Task: estimate the r²SCAN result for hexagonal Nd2PtSi3 [P6222].
Answer: formation energy -1.1 eV/atom

Q: What does r²SCAN give for monoclinic As4HfNi2Pd2Ti2 [Pm]?
A: The N(EF) including spin-orbit coupling is 0.13 per eV per atom.

Task: estimate the r²SCAN result for a (20-21)-oriented surface of hexagonal HfNi6Si4 [P-6m2] (non-spin-polarized).
Answer: surface energy γ 1.9 J/m2

Q: What does r²SCAN with HSE06 band edges give for Al on Si's site in Cu2CdSiSe4 [Pmn21]?
A: The E(-/0) - E_VBM is 0.07 eV and the E_CBM - E(-/0) is 1.50 eV.

Task: estimate the HSE06 result for cubic GeO7V2 [Pa-3].
Answer: total magnetic moment per atom 0.0 μB/atom

Task: estimate the r²SCAN result for monoclinic AlLaSSe [Pm] ((001) biaxial strain, ε = +1.6%).
Answer: strain energy 4.626 meV per atom and avg. in-plane stress (+ = tension) 1.881 GPa

Task: estimate the r²SCAN result for orthorhombic Au2Se2Y7 [Imm2].
Answer: total spin magnetic moment with spin-orbit coupling 2.88 μB per formula unit

Q: What does r²SCAN give for a random alloy of Y0.25In0.75TaO4 [P2/c]?
A: The energy of mixing is 11.0 meV per atom, the interaction parameter Ω is 0.350 eV per shared site, the D_calc is 7.97 g/cm^3 and the departure of the cell volume from Vegard's law (positive if larger) is 1.0 %.

Task: estimate the r²SCAN result for Mg5Rh6In [Immm].
Answer: ratio of absorption cross-section to particle volume for a small sphere suspended in water at wavelengths of 400 to 700 nm 23 μm²/μm³ and ratio of absorption cross-section to particle volume for a small sphere suspended in water at wavelengths of 700 to 1350 nm 7.0 μm²/μm³

Task: estimate the r²SCAN result for SrBi3 [Pm-3m].
Answer: electron-phonon resistivity at 300 K 43 μΩ·cm

Q: What does SevenNet-0 (machine-learned potential) give for triclinic HInO3S [P-1]?
A: The atomic volume is 13 Å³ per atom.

Q: What does r²SCAN+rVV10 with HSE06 band edges give for the V_O defect in triclinic C9H8O4S [P-1] (on the 2i (0.24, 0.61, 0.89) site)?
A: The N_unpaired (q = 0) is 0.00 and the N_unpaired (q = -1) is 1.

Q: What does r²SCAN+rVV10 with HSE06 band edges give for a film of La2SiO5(10-1) on Sr4As2O(001)?
A: The ΔEv (film relative to the substrate) is -3.28 eV and the ΔEc (film relative to the substrate) is 1.22 eV.

Q: What does r²SCAN+rVV10 give for rhombohedral Ag3InS6Sb2 [R3]?
A: The atomic volume is 25 Å³ per atom.

Task: estimate the HSE06 result for orthorhombic HoNaO4Si [Pnma] (remark: 4f levels left out).
Answer: computed electronic band gap 6.1 eV

Q: What does HISS give for hexagonal CdTi2 [P63/mmc] (remark: doubtful: the run may have ended in a false, metastable or unconverged electronic or spin state)?
A: The atomic volume is 19 Å³ per atom.
In experiments on CdTi2 (I4/mmm), the volume is 18.36 Å³/atom (diffraction).